Computed values

Q: What does PBEsol+DMFT give for Ti2InC MAX phase?
A: The electronic specific heat coefficient is 3.132 mJ/(mol K²).

Task: estimate the PBEsol+DMFT result for trigonal Hf2TaV3C4 in P-3m1 (at the lattice parameters of Ti2TaV3C4).
Answer: electronic specific heat coefficient 22.43 mJ/(mol K²)

Task: estimate the PBEsol+DMFT result for a (10-10) thin film of V2W (around 11 Å thick, {211} surface in the parent cubic setting, substitutional Nb on the outermost V sites).
Answer: electronic specific heat coefficient 10.758 mJ/(mol K²)

Task: estimate the PBEsol+DMFT result for rhombohedral Co3CuAl3 in R3m (-1.5% [0001] uniaxial strain).
Answer: electronic specific heat coefficient 57.323 mJ/(mol K²)

Measurements on unstrained Sr3Ru2O7 (Ccce) find a Sommerfeld coefficient of 220 mJ/(mol K²) (zero field, specific heat).
Task: estimate the PBEsol+DMFT result for Sr3Ru2O7 in I4/mmm (-1% biaxial strain in the (110) plane).
Answer: electronic specific heat coefficient 62.04 mJ/(mol K²)

Q: What does PBEsol+DMFT give for cubic BaVS3 (barium vanadium sulfide) in Pm-3m?
A: The electronic specific heat coefficient is 9.725 mJ/(mol K²).

When MoP (P-6m2) is measured, the Sommerfeld coefficient is 2.38 mJ/(mol K²) (from the heat capacity, on a single crystal).
Task: estimate the PBEsol+DMFT result for MoP in P-6m2 (+3% biaxial strain in the (11-20) plane).
Answer: electronic specific heat coefficient 2.136 mJ/(mol K²)

Q: What does PBEsol+DMFT give for cubic ZrTiTa12W2 in Fm-3?
A: The electronic specific heat coefficient is 26.58 mJ/(mol K²).

Q: What does PBEsol+DMFT give for tetragonal LaRu2Sb2 in I4/mmm?
A: The electronic specific heat coefficient is 7.745 mJ/(mol K²).

Q: What does PBEsol+DMFT give for CuSnSeS2 in C2/m?
A: The electronic specific heat coefficient is 5.715 mJ/(mol K²).

Q: What does PBEsol+DMFT give for rhombohedral Sc2NbMo3 in R-3m?
A: The electronic specific heat coefficient is 23.274 mJ/(mol K²).

Q: What does PBEsol+DMFT give for MnSi6 in Cmcm?
A: The electronic specific heat coefficient is 7.203 mJ/(mol K²).

Task: estimate the PBEsol+DMFT result for monoclinic MnOsSi2 in P21.
Answer: electronic specific heat coefficient 12.408 mJ/(mol K²)

Q: What does PBEsol+DMFT give for tetragonal TiIn in P4/mmm?
A: The electronic specific heat coefficient is 9.158 mJ/(mol K²).

Task: estimate the PBEsol+DMFT result for orthorhombic TaMoAs2 in Imm2.
Answer: electronic specific heat coefficient 3.564 mJ/(mol K²)

Task: estimate the PBEsol+DMFT result for hexagonal TiPdGe in P-62m.
Answer: electronic specific heat coefficient 2.697 mJ/(mol K²)

Q: What does PBEsol+DMFT give for Hf8NiCo3 in P4/mmm (+2.25% biaxial strain in the (001) plane)?
A: The electronic specific heat coefficient is 46.85 mJ/(mol K²).

Q: What does PBEsol+DMFT give for tetragonal Ta4WMo in P4/mmm?
A: The electronic specific heat coefficient is 14.010 mJ/(mol K²).

Task: estimate the PBEsol+DMFT result for a nanosheet of trigonal Ta2NiS4 in P-3m1 (1 ML).
Answer: electronic specific heat coefficient 21.133 mJ/(mol K²)

Task: estimate the PBEsol+DMFT result for tetragonal SrMoPO2 in P4/mmm (P = 16 GPa).
Answer: electronic specific heat coefficient 4.265 mJ/(mol K²)

Task: estimate the PBEsol+DMFT result for tetragonal TiSe2 (titanium diselenide) in P42/mnm.
Answer: electronic specific heat coefficient 0.567 mJ/(mol K²)

Q: What does PBEsol+DMFT give for rhombohedral Ti2V3Ni in R-3m?
A: The electronic specific heat coefficient is 16.422 mJ/(mol K²).

Task: estimate the PBEsol+DMFT result for tetragonal CaNiSb2(100) in P4/nmm (4.3 Å slab).
Answer: electronic specific heat coefficient 7.552 mJ/(mol K²)

Q: What does PBEsol+DMFT give for Co3Cu in Pmmn?
A: The electronic specific heat coefficient is 100.80 mJ/(mol K²).

Task: estimate the PBEsol+DMFT result for orthorhombic PdPt5B2 in Immm.
Answer: electronic specific heat coefficient 9.576 mJ/(mol K²)

Q: What does PBEsol+DMFT give for CrCo3 in I4/mmm (-1% biaxial strain in the (001) plane)?
A: The electronic specific heat coefficient is 26.868 mJ/(mol K²).

Q: What does PBEsol+DMFT give for hexagonal TaHfVN3 in P-6?
A: The electronic specific heat coefficient is 5.208 mJ/(mol K²).

Task: estimate the PBEsol+DMFT result for cubic CoNiAl2 in Fm-3m.
Answer: electronic specific heat coefficient 11.388 mJ/(mol K²)

Q: What does PBEsol+DMFT give for V3NbCo2 in P4/mmm?
A: The electronic specific heat coefficient is 43.716 mJ/(mol K²).

Q: What does PBEsol+DMFT give for Ta2NbAsP2 in Amm2?
A: The electronic specific heat coefficient is 2.592 mJ/(mol K²).

Task: estimate the PBEsol+DMFT result for orthorhombic Fe2YO in Imma (remark: doubtful: the result may have an error that comes from the set-up or the analysis).
Answer: electronic specific heat coefficient 53.24 mJ/(mol K²)

Q: What does PBEsol+DMFT give for Ta2V2CN3 in P3m1?
A: The electronic specific heat coefficient is 22.024 mJ/(mol K²).